First-principles data

In experiments on GaV4S8 (F-43m), the band gap is 0.2 eV (single crystal, 300 K, extrapolation of the optical conductivity edge).
Q: What does HSEsol give for GaV4S8 (F-43m)?
A: The calculated minimum vertical gap between the valence and conduction bands is 1.24 eV.

Task: estimate the r2SCAN result for Y5Rh2Zn (I4/mcm) (remark: metallic, and in good metals electrons carry most of the heat).
Answer: Pugh ratio (K/G) 3.11, longitudinal elastic wave velocity (v_l) 3.86 km/s, transverse elastic wave velocity v_t 1.83 km/s, average speed of sound 2.06 km/s, Debye temperature θ_D 211 K and minimum lattice thermal conductivity 0.50 W/(m·K)

Task: estimate the r²SCAN+rVV10 result for amorphous Si58Ca16Ti15B11 oxide (remark: a learned potential made the glass; the cells have voids; this method failed its lab check; its conductivities tend to be low).
Answer: Allen–Feldman thermal conductivity κ_AF at T = 600 K 0.952 W/(m·K)

Task: estimate the HSE06 result for RbMn(PO4)2 (P-1).
Answer: calculated band gap 0.67 eV